First-principles data

Within r²SCAN, BaAg₂SiS₃Se (P1) is found to have a mean atomic volume of 24 Å³/atom.
CsBeP (P4/nmm) was studied in r²SCAN, where its mean atomic volume equals 32 Å³/atom.
AuAl₃P₂Te₂ (P4̄m2) was studied in r²SCAN+rVV10, where its mean atomic volume equals 25 Å³/atom.
Within r²SCAN+SOC, Sc₂NiAl₈ (P4/mmm) is found to have a mean atomic volume of 16 Å³/atom.
Within r²SCAN, Ti₂V₃N₅ (C2/m) is found to have a mean atomic volume of 9 Å³/atom.
Within GAM, Tl2NaSbO4 (I-4) is found to have a mean atomic volume of 21 Å³/atom.
GeS₄ (P2₁/c) was studied in r²SCAN+rVV10, where its mean atomic volume equals 26 Å³/atom.
Within vdW-DF3-opt2, Nb₂Si (P6₃/mmc) is found to have a mean atomic volume of 16 Å³/atom.
Li₂MgZnCl₆ (R3) was studied in r²SCAN, where its mean atomic volume equals 20 Å³/atom.
Within r²SCAN, FeZrF₆ (R3̄) is found to have a mean atomic volume of 15 Å³/atom.
AgCuCdGeS₄ (I4̄) was studied in PBEsol, where its mean atomic volume equals 21 Å³/atom.
LiNbS₃ (R3̄) was studied in r²SCAN, where its mean atomic volume equals 20 Å³/atom.
MnIn (Pm3̄m) was studied in PBEsol (remark: not the ground state), where its mean atomic volume equals 17 Å³/atom.
MgRh2In (Fm-3m) was studied in TM, where its mean atomic volume equals 15 Å³/atom.
MgCu₂GeSe₄ (I4̄2m) was studied in r²SCAN, where its mean atomic volume equals 23 Å³/atom.
Within r²SCAN+U, cubic MnZrF₆ is found to have a mean atomic volume of 18 Å³/atom.
HfCr₃Pt₁₂ (P4/mmm) was studied in r²SCAN, where its mean atomic volume equals 15 Å³/atom.
argutite (GeO₂) (-2% uniaxial strain parallel to [110]) was studied in r²SCAN-L, where its mean atomic volume equals 9 Å³/atom. Experiment gives unstrained GeO2 (P42/mnm) a volume of 9.22 Å³/atom (diffraction).
Within r²SCAN+U, NiSbO4 (Imma) is found to have a mean atomic volume of 12 Å³/atom.
Within r²SCAN, Ir₂O₃ (P1̄) is found to have a mean atomic volume of 11 Å³/atom.
AgSnBi₂Te₄ (P2/m) was studied in PBEsol, where its mean atomic volume equals 30 Å³/atom.
Within r²SCAN, CaIrSn₂ (Cmcm) is found to have a mean atomic volume of 22 Å³/atom.
Within PET-MAD-S 1.6+D3(BJ) (machine-learned potential), C₄H₁₂Cl₂PtS₂ (P2₁/c) (P = 0.5 GPa) is found to have a mean atomic volume of 11 Å³/atom.
Within MACE-MPA-0 (machine-learned potential), K2PtS2 (Cmc21) is found to have a mean atomic volume of 25 Å³/atom. When K2PtS2 (Immm) is measured, the volume is 23.82 Å³/atom (diffraction).